We ran DFT (r2SCAN) on Mn3Co (space group P63/mmc) (remark: doubtful: a missing or small moment may come from starting with too little spin, or none; without LO-TO splitting) and found that its highest zone-center phonon is 313 cm-1.
We ran PET-OMat-S (machine-learned potential) on In1 Lu1 O8 W2 (space group P-3m1) (remark: without LO-TO splitting) and found that its highest zone-center phonon is 951 cm-1.
We ran DFT (r2SCAN) on Br1 Cu1 I1 Na1 (space group P3m1) (remark: without LO-TO splitting) and found that its highest zone-center phonon is 189 cm-1.
We ran DFT (PBEsol) on TaW2CN2 (space group Cm) (remark: without LO-TO splitting) and found that its highest zone-center phonon is 684 cm-1.
When Al1 In1 Sc1 Ti1 (space group I4/mmm) (on the lattice of ZrScInAl) is calculated with hybrid DFT (HSE06) (remark: without LO-TO splitting), the highest zone-center phonon is 283 cm-1.
When Cd1 F6 Sr1 Zn1 (space group P312) (-1% biaxial strain in the (0001) plane) is calculated with DFT (r2SCAN) (remark: without LO-TO splitting), the highest zone-center phonon is 435 cm-1.
When carbon dioxide (space group P42/mnm) is calculated with rVV10 (remark: without LO-TO splitting), the highest zone-center phonon is 2274 cm-1. When CO2 (alpha-CO2 (cubic), Pa-3) is measured, the highest zone-centre phonon is 2344 cm⁻¹ (film, 65 K, infrared transmission spectroscopy).
We ran r2SCAN+rVV10 on C10H10Cl4MnN2 (space group C2/c) (remark: without LO-TO splitting) and found that its highest zone-center phonon is 3249 cm-1.